DFT results

r2SCAN shifted to the HSE06 gap + SOC predicts that Cs2KIF8 [I-4m2] has a refractive index n (λ → ∞) of 1.62, an electronic dielectric constant of 2.64, a RI at 589 nm of 1.66, an optical birefringence (λ → ∞) of 0.001, a birefringence at 589 nm of 0.001 and an Abbe coefficient of 27.
r2SCAN predicts that β-MoGe2 [I4/mmm] has a perceptual lightness L* of 80, a CIELAB a* of 2, a color parameter b* of -4 and a CIELAB chroma C* of 5.
r2SCAN+rVV10 predicts that MgSn2O5 (magnesium tin oxide) [#63] has a crystallographic density D_x of 5.50 g/cm^3, an energy above the convex hull of competing phases of 69 meV per atom and a cohesive energy of 5.03 eV per atom.
r2SCAN+rVV10 gives CsAgBr2 (cesium silver bromide) [#63] an electron effective mass along the a axis of 0.32 mₑ, an electron m* (∥ b) of 0.35 mₑ and an electron effective mass along [001] of 0.36 mₑ.
HSEsol gives paraguanajuatite (bismuth selenide) (uniaxially strained by -1.5% along [0001]) a theoretical direct gap E_g,dir of 0.642 eV. In experiments on Bi2Se3 (layered, ambient-pressure phase, R-3m), the band gap is 0.16 eV (optical).
r2SCAN predicts that intermetallic MgPd2Sn [#225] has a width of the transparency window above the lowest plasmon of 0.00 eV, a width of the photon-energy range with indefinite permittivity of 0.00 eV, a CIELAB chroma of 43, a lightness in CIE L*a*b* colour space of 65, a color coordinate a* of 43 and a CIELAB yellow-blue coordinate b* of 5.
r2SCAN predicts that intermetallic Li7Ag24 [#38] (NM calculation) has a crystallographic density D_x of 8.30 g/cm^3, a cohesive energy of 2.66 eV per atom and a D(E_F) of 0.278 per eV per atom.
r2SCAN gives La7Nb3W4O30 [P-1] a number of electrons in occupied 5d states per La atom of 1.0, a centroid of the occupied La 5d PDOS (E_VBM = 0) of -2.68 eV, a number of electrons in occupied 4f states per La atom of 0.2, a centroid of the occupied La 4f PDOS (E_VBM = 0) of -1.61 eV, a number of electrons in occupied 4d states per Nb atom of 2.5 and a centroid of the occupied Nb 4d PDOS (E_VBM = 0) of -3.08 eV.
PBEsol gives intermetallic CaMgCoGa2 [#123] a mean atomic volume of 19 Å³/atom.
r2SCAN+U predicts that Sr3Ti2O6 (strontium titanium oxide) [#71] has a number of electrons in occupied 3d states per Ti atom of 2.2, an occupied Ti 3d band centre relative to E_F of -4.71 eV, a number of electrons in occupied 2p states per O atom of 5.1 and an occupied O 2p band centre relative to E_F of -5.30 eV.
r2SCAN gives Y3Rh7P4 [C2/m] a shortest Rh–P distance of 2.36 Å, a shortest Y–P distance of 2.85 Å and a shortest Y–Rh distance of 2.87 Å.
r2SCAN predicts that intermetallic NbNiPt5 [#123] has a DOS at E_F with SOC of 0.67 per eV per atom and a cohesive energy per atom with spin-orbit coupling (SOC) of 5.64 eV per atom.